compound, case, observed, theory, average volume per atom [Å³ per atom]
zincblende MgTe, P = 3 GPa, MgTe (P63mc) at ambient pressure: volume = 32.42 Å³/atom (diffraction), BLYP, 33.0